Calculated properties

At the WC level, wurtzite BP (No. 186) (at 2 GPa) shows a computed smallest valence-to-conduction band gap at the same k-point of 2.727 eV. Experimentally, BP (F-43m) has a smallest direct gap of 4.25 eV (film, photo- and electroreflectance). At the PBE0 level, gallium aluminum arsenide (Ga2AlAs3) (No. 119) (+2.25% axial strain along [100] at fixed cross-section) shows a computed smallest valence-to-conduction band gap at the same k-point of 2.035 eV. At the r²SCAN level, the (010) surface of Al5GaSb6 (Cm) (13.2 Å film) shows a computed smallest valence-to-conduction band gap at the same k-point of 1.456 eV. At the GW (G0W0@PBE) level, platinum sulfide (PtS) (No. 131) shows a computed smallest valence-to-conduction band gap at the same k-point of 1.108 eV. Experiment gives PtS (P42/mmc) an optical gap of 0.8 eV (298 K). At the GW (G0W0@PBE) level, B2 CsI shows a computed smallest valence-to-conduction band gap at the same k-point of 5.854 eV. As measured, it has a band gap of 6.2 eV. At the PBE+SOC level, potassium mercury oxide (K2HgO2) (No. 139) (uniaxial strain ε = -0.5% along [110]) shows a computed smallest valence-to-conduction band gap at the same k-point of 1.991 eV. At the GGA-PBE level, Sn2HfTiO6 (Pmm2) (on the lattice of Ge2HfTiO6) shows a computed smallest valence-to-conduction band gap at the same k-point of 1.556 eV. According to PBEsol+U, TiSiO4 (I-4m2) (+2.4% uniaxial strain along [110]) has a computed smallest valence-to-conduction band gap at the same k-point of 2.551 eV. According to PBE0@PBE, γ-SnF2 (-1% isotropic strain within the (001) plane) has a computed smallest valence-to-conduction band gap at the same k-point of 5.534 eV. At the HSE06@PBE level, MgHgS2 (P-4m2) (+1% biaxial strain in the (001) plane) shows a computed smallest valence-to-conduction band gap at the same k-point of 2.122 eV. According to HSE06@PBE, Mg3SSeTe (No. 44) has a computed smallest valence-to-conduction band gap at the same k-point of 2.898 eV. According to r²SCAN, Al3PAs2 (No. 156) ((10-10) biaxial strain, ε∥ = +2%, ε⊥ = 0) has a computed smallest valence-to-conduction band gap at the same k-point of 2.400 eV. At the BLYP level, SnSiO4 (I41/a) shows a computed smallest valence-to-conduction band gap at the same k-point of 1.069 eV. According to PBE+D3, a 2D slab of GeC (uniaxial strain of -0.8% parallel to the shortest primitive vector) has a computed smallest valence-to-conduction band gap at the same k-point of 2.047 eV. According to HSE, a 2D slab of Y2Te2Se has a computed smallest valence-to-conduction band gap at the same k-point of 2.154 eV. According to r2SCAN+rVV10, Sb2O5 (No. 14) (at 2.5 GPa) has a computed smallest valence-to-conduction band gap at the same k-point of 1.179 eV. According to GW (G0W0@PBE), rock-salt CaTe has a computed smallest valence-to-conduction band gap at the same k-point of 4.013 eV. At the r2SCANh level, wurtzite InN (No. 186) (-1.5% isotropic strain within the (0001) plane) shows a computed smallest valence-to-conduction band gap at the same k-point of 0.691 eV. Measurements on unstrained InN (P63mc) find a band gap of 0.7 eV (approximate). According to GGA-PBEsol, AlB2N2P (No. 119) (uniaxial strain ε = -2.4% along [100]) has a computed smallest valence-to-conduction band gap at the same k-point of 0.848 eV. At the HSE06@PBE level, scheelite-type PbWO4 (I41/a) shows a computed smallest valence-to-conduction band gap at the same k-point of 4.500 eV. In experiments on PbWO4 (I41/a), the band gap is 3.9 eV (scheelite). According to PW91, ZnTe (F-43m) (at 4 GPa) has a computed smallest valence-to-conduction band gap at the same k-point of 1.610 eV. As measured, ZnTe (F-43m) at ambient pressure has a band gap of 2.26 eV. According to GGA-PBEsol, ilmenite-type KSbO3 has a computed smallest valence-to-conduction band gap at the same k-point of 3.014 eV. According to PW91, BeZnS2 (P-4m2) (+1% uniaxial strain along [100]) has a computed smallest valence-to-conduction band gap at the same k-point of 3.148 eV. According to HSE06@PBE, gallium aluminum nitride (GaAl2N3) (No. 119) has a computed smallest valence-to-conduction band gap at the same k-point of 4.563 eV. In the lab, GaAl2N3 (alloy, P63mc) shows a band gap of 4.87 eV (film, optical transmittance and reflectance). At the HSE level, Rb2NaRhF6 (Fm-3m) (on the lattice of K2NaRhF6) shows a computed smallest valence-to-conduction band gap at the same k-point of 4.546 eV. At the HSE06@PBE level, LuBiAl2O6 (Fm-3m) shows a computed smallest valence-to-conduction band gap at the same k-point of 4.077 eV. At the LDA (VWN) level, T2-Al2MgC2 (No. 164) (uniaxial strain ε = -2% along [11-20]) shows a computed smallest valence-to-conduction band gap at the same k-point of 2.841 eV. At the HSE level, ordered AlP0.4As0.6(100) surface (No. 119) (5.9 Å thick film) shows a computed smallest valence-to-conduction band gap at the same k-point of 1.139 eV. According to SCAN, ordered Mg0.5Zn0.5O (No. 115) (-2% isotropic strain within the (100) plane) has a computed smallest valence-to-conduction band gap at the same k-point of 2.470 eV. When Mg0.5Zn0.5O (alloy, P63mc) is measured, the band gap is 4.5 eV (film). At the HSE06@PBE level, a 2D slab of tungsten selenide (WSe2) (bilayer, one layer rotated by 180°, Se directly above Se) shows a computed smallest valence-to-conduction band gap at the same k-point of 2.289 eV. At the HSE level, SnGeSi2O8 (No. 44) shows a computed smallest valence-to-conduction band gap at the same k-point of 4.549 eV. According to LDA, AlYBN3 (No. 63) has a computed smallest valence-to-conduction band gap at the same k-point of 1.506 eV.